When Mn₃Fe₃SiP₂ (space group #189) is calculated with DFT (r2SCAN), the largest atomic moment is 3.18 μB, the magnetisation is 1.51 T, the size of the spin polarisation at Fermi level is 31 % and the lead of parallel spins over the best other order is 59 meV per magnetic atom.
When Na₂PuF₆ (space group #147) is calculated with hybrid DFT (HSE06), the largest atomic moment is 3.55 μB, the magnetisation is 0.40 T and the lead of parallel spins over the best other order is 0.0 meV per magnetic atom.
We ran DFT (r2SCAN) on Fe₃InN (space group #221) and found that its largest atomic moment is 2.29 μB, its magnetisation is 0.00 T, its size of the spin polarisation at Fermi level is 0.0 % and its lead of parallel spins over the best other order is -14 meV per magnetic atom.
When lithium manganese dioxide (space group #74) is calculated with r2SCAN+U, the largest atomic moment is 3.70 μB, the magnetisation is 0.05 T, the size of the spin polarisation at Fermi level is 43 % and the lead of parallel spins over the best other order is -16 meV per magnetic atom. Experiment gives LiMnO2 (Pmmn) an ordered moment of 3.69 μB (for Mn, 11 K, neutron powder diffraction).
We ran DFT (r2SCAN) on ScMn₆Zn₂Ge₄ (space group #191) and found that its largest atomic moment is 2.86 μB, its magnetisation is 0.00 T, its size of the spin polarisation at Fermi level is 0.0 % and its lead of parallel spins over the best other order is -22.1 meV per magnetic atom.
We ran DFT (r2SCAN) on Ca2Ir2Hg (space group Immm) (remark: the magnetic order is undecided) and found that its largest atomic moment is 0.20 μB, its magnetisation is 0.04 T, its size of the spin polarisation at Fermi level is 4 % and its lead of parallel spins over the best other order is 0.0 meV per magnetic atom.
We ran r2SCAN+U on Al₅CrO₈(OH)₂ (space group #1) and found that its largest atomic moment is 2.44 μB, its magnetisation is 0.00 T and its lead of parallel spins over the best other order is -1 meV per magnetic atom.
When KLaBiFeO₆ (space group #12) is calculated with r2SCAN+U, the largest atomic moment is 3.89 μB, the magnetisation is 0.00 T and the lead of parallel spins over the best other order is -87 meV per magnetic atom.
When Cs₂OsCl₄F₂ (space group #139) is calculated with r2SCAN+rVV10, the largest atomic moment is 0.96 μB, the magnetisation is 0.00 T and the lead of parallel spins over the best other order is -1 meV per magnetic atom.
We ran r2SCAN+rVV10 on LiCuO₂ (space group #166) and found that its largest atomic moment is 1.01 μB, its magnetisation is 0.00 T and its lead of parallel spins over the best other order is -13 meV per magnetic atom.
We ran DFT (r2SCAN) on Li₆BaAu (space group #166) and found that its largest atomic moment is 0.18 μB, its magnetisation is 0.04 T and its size of the spin polarisation at Fermi level is 8 %.
We ran DFT (r2SCAN) on KCo2Sn2 (space group I4/mmm) and found that its largest atomic moment is 1.92 μB, its magnetisation is 0.41 T, its size of the spin polarisation at Fermi level is 20 % and its lead of parallel spins over the best other order is 1 meV per magnetic atom.
We ran r2SCAN+rVV10 on europous bromide (space group #62) and found that its largest atomic moment is 6.91 μB, its magnetisation is 0.94 T and its lead of parallel spins over the best other order is 1 meV per magnetic atom.
We ran r2SCAN+U on iron monoxide (space group #15) and found that its largest atomic moment is 3.39 μB, its magnetisation is 0.00 T and its lead of parallel spins over the best other order is -52 meV per magnetic atom. As measured, FeO (Fm-3m) has an ordered moment of 4.03 μB (for Fe, for the composition Fe₀.₉₉O, at 8 K, by neutron diffraction, on a powder).
When lithium hexafluoromanganate(IV) (space group #155) is calculated with DFT (r2SCAN) (remark: the magnetic order is undecided), the largest atomic moment is 2.42 μB, the magnetisation is 0.04 T and the lead of parallel spins over the best other order is 0.0 meV per magnetic atom.
When Na₂FeSiS₄ (space group #23) is calculated with DFT (r2SCAN), the largest atomic moment is 3.30 μB, the magnetisation is 0.22 T and the lead of parallel spins over the best other order is 0.0 meV per magnetic atom.
When Li₅V₃Te₇O₃₀ (space group #1) is calculated with r2SCAN+U (remark: the magnetic order is undecided), the largest atomic moment is 0.77 μB and the magnetisation is 0.04 T.
When Ni₂FeCl₇ (space group #2) is calculated with r2SCAN+rVV10, the largest atomic moment is 3.87 μB, the magnetisation is 0.06 T and the lead of parallel spins over the best other order is -14 meV per magnetic atom.
When FeP₂O₄F₄ (space group #5) is calculated with r2SCAN+U, the largest atomic moment is 3.42 μB, the magnetisation is 0.00 T and the lead of parallel spins over the best other order is -1 meV per magnetic atom.
We ran r2SCAN+U+rVV10 on Sr₃VO₅ (space group #123) (remark: the magnetic order is undecided) and found that its largest atomic moment is 0.81 μB, its magnetisation is 0.09 T, its size of the spin polarisation at Fermi level is 100 % and its lead of parallel spins over the best other order is 0.0 meV per magnetic atom.
When Cs₂Mn₃S₄ (space group #72) is calculated with DFT-PBE, the largest atomic moment is 3.81 μB, the magnetisation is 0.00 T and the lead of parallel spins over the best other order is -455 meV per magnetic atom.
When Sr₂Co₂O₅ (space group #4) is calculated with DFT (r2SCAN), the largest atomic moment is 2.65 μB and the magnetisation is 0.00 T. When SrCoO2.5 (Ima2) is measured, the ordered moment is 3.12 μB (for Co, give or take 0.13, the larger of two, on the octahedral site, at 10 K, by neutron diffraction, on a powder).
We ran DFT (r2SCAN) on ScMgB (space group P-3m1) and found that its largest atomic moment is 0.07 μB, its magnetisation is 0.03 T, its size of the spin polarisation at Fermi level is 2 % and its lead of parallel spins over the best other order is 0.5 meV per magnetic atom.
When Mn₃Fe₉B₂P₄ (space group #189) is calculated with DFT-PBE, the largest atomic moment is 2.56 μB, the magnetisation is 1.52 T, the size of the spin polarisation at Fermi level is 36 % and the lead of parallel spins over the best other order is 66 meV per magnetic atom.
We ran DFT (r2SCAN) on FeCoRhZn (space group F-43m) and found that its largest atomic moment is 3.13 μB, its magnetisation is 1.13 T, its size of the spin polarisation at Fermi level is 62 % and its lead of parallel spins over the best other order is 130 meV per magnetic atom.
When A-site-ordered perovskite GdCu₃Fe₄O₁₂ is calculated with r2SCAN+U, the largest atomic moment is 6.94 μB.
When Rb₂CuBeCl₆ (space group #11) is calculated with r2SCAN+rVV10, the largest atomic moment is 0.58 μB, the magnetisation is 0.00 T and the lead of parallel spins over the best other order is -9 meV per magnetic atom.
We ran DFT (r2SCAN) on Na₂Mn(SO₄)F₂ (space group #2) and found that its largest atomic moment is 4.17 μB, its magnetisation is 0.00 T and its lead of parallel spins over the best other order is -2 meV per magnetic atom.
We ran r2SCAN+U on cubic perovskite AgNiF₃ and found that its largest atomic moment is 1.73 μB, its magnetisation is 0.00 T and its lead of parallel spins over the best other order is -80 meV per magnetic atom.
We ran DFT (r2SCAN) on NbWO₄ (space group #4) and found that its largest atomic moment is 0.25 μB, its magnetisation is 0.00 T and its lead of parallel spins over the best other order is -19 meV per magnetic atom.
When LiMnOF (space group P3m1) is calculated with r2SCAN+U, the largest atomic moment is 3.93 μB, the magnetisation is 0.00 T and the lead of parallel spins over the best other order is -122 meV per magnetic atom.
When BaMgMnBi2 (space group P4/nmm) is calculated with DFT (r2SCAN), the largest atomic moment is 4.30 μB, the magnetisation is 0.00 T and the lead of parallel spins over the best other order is -243 meV per magnetic atom.